Formula & Space group & System & experiment & Theory & Remark & Surface ionization potential (IP) [eV] \\
\hline
tetragonal CaTiO3 & I4/mcm & (101) surface, ending in half a plane of CaO over O, from the bulk band edges & - & HSE06 hybrid DFT & - & 7.56 \\
GaAlSb2 & P-4m2 & (112) surface, ending in GaAlSb2 over GaAlSb2, from the bulk band edges & - & HSE06 hybrid DFT & - & 5.01 \\
CsUVO$_6$ & P2$_1$/c, no. 14 & (001)-oriented surface, terminated by O over V, from the bulk band edges & - & HSE06 hybrid DFT & - & 7.94 \\
Ca$_3$Fe$_2$O$_5$Cl$_2$ & I4/mmm, no. 139 & (105)-oriented surface, terminated by half a plane of Ca over O, from the bulk band edges & - & HSE06 hybrid DFT & - & 5.34 \\
RbGdS$_2$ & R$\bar{3}$m, no. 166 & (10$\bar{1}$1)-oriented surface, terminated by half a plane of Rb over S, from the bulk band edges & - & r2SCAN+rVV10 & - & 4.54 \\
beta-gallium(II) sulfide & - & (0001)-oriented surface & GaS (P63/mmc): surface ionisation energy 6.5 eV (ultraviolet photoemission in ultrahigh vacuum) & r2SCAN+rVV10 & - & 6.18 \\
alpha-strontium pyrovanadate & - & (001)-oriented surface, terminated by O over SrO$_3$, from the bulk band edges & - & HSE06 hybrid DFT & - & 7.45 \\
SrCaSn(PO4)2 & P21/m & (001) surface, ending in Sn over O, from the bulk band edges & - & r2SCAN meta-GGA & - & 6.03 \\
IrAsS4 & C2/m & (100) surface, ending in S over S and IrAs, from the bulk band edges & - & HSE06 hybrid DFT & - & 6.39 \\
příbramite (CuSbSe2) & Pnma & (001) surface, ending in Sb over Se, from the bulk band edges & CuSbSe2 (Pnma): surface ionisation energy 4.88 eV (hydrazine solution-processed film) & r2SCAN+rVV10 & - & 4.56 \\
KNaMoO$_2$F$_4$ & P4/nmm, no. 129 & (001)-oriented surface, terminated by O over Na, from the bulk band edges & - & HSE06 hybrid DFT & - & 8.98 \\
SrS$_2$ (strontium disulfide) & I4/mcm, no. 140 & (100)-oriented surface, terminated by S over Sr, from the bulk band edges & - & r2SCAN meta-GGA & - & 4.55 \\
Hf$_2$TiS$_4$Se$_2$ & C2/m, no. 12 & 2D sheet, 2-layer-thick film & - & HSE12s & - & 6.39 \\
BaNd$_2$CoO$_5$ & Immm, no. 71 & (013)-oriented surface, terminated by CoO over O, from the bulk band edges & - & r2SCAN+U & 4f levels left out & 4.33 \\
InAlAs$_2$ & R3m, no. 160 & (11$\bar{2}$0)-oriented surface, terminated by InAlAs$_2$ over InAlAs$_2$, from the bulk band edges & - & r2SCAN+rVV10 & - & 5.13 \\
Al2BAs3 & I-4m2 & (100) surface, 7.5 Å film & - & HSE06 hybrid DFT & - & 5.25 \\